| Formula | Space group | System | Functional | Surface ionisation energy [eV] | lab value |
|---|---|---|---|---|---|
| orthorhombic Cs$_2$ZnN$_{12}$(100) surface | Pca2$_1$ | Cs termination above 3 N, from the bulk band edges | DFT-HSE06 | 5.19 | - |
| monoclinic Hf$_2$BaO$_5$(100) surface | C2/m | O termination above HfO, from the bulk band edges | DFT-r2SCAN | 5.54 | - |
| Sr2ZnSi2O7 | P-421m | (100) surface, ending in O over Sr, from the bulk band edges | DFT-r2SCAN | 6.95 | - |
| Bi3AsSe3 | P21/m | (10-1) surface, ending in half a plane of Bi over Se, half a plane of As, half a plane of Bi and Bi, from the bulk band edges | r2SCAN+rVV10 | 4.33 | - |
| monoclinic BaTeO$_4$(001) surface | P2$_1$/c | slab thickness = 20.3 Å | DFT-PBEsol | 5.40 | - |
| KNa3Ga4Se6 | C2/m | (131) surface | r2SCAN+rVV10 | 4.69 | - |
| orthorhombic GaCdCuS$_3$(011) surface | C222$_1$ | - | DFT-r2SCAN | 5.48 | - |
| orthorhombic SnCa$_2$S$_4$(121) surface | Pnma | S termination above 2 S, from the bulk band edges | r2SCAN+rVV10 | 6.50 | - |
| tetragonal CuBaSeF(102) surface | P4/nmm | CuF termination above Ba, from the bulk band edges | DFT-HSE06 | 3.96 | CuBaSeF (P4/nmm): surface ionisation energy 5.17 eV (film, XPS/UPS) |
| monoclinic YLuO$_4$(010) surface | Cm | slab thickness = 9.1 Å | DFT (LDA) | 4.30 | - |
| monoclinic V$_2$CaO$_6$(20-1) surface | C2/m | O termination above V, from the bulk band edges | DFT-r2SCAN | 8.92 | - |
| tetracalcium phosphate (Ca$_4$O$_9$P$_2$) | - | (100) slab, Ca (out of CaO) termination above Ca, O (out of CaO), 2 O and O, from the bulk band edges | DFT-HSE06 | 5.66 | - |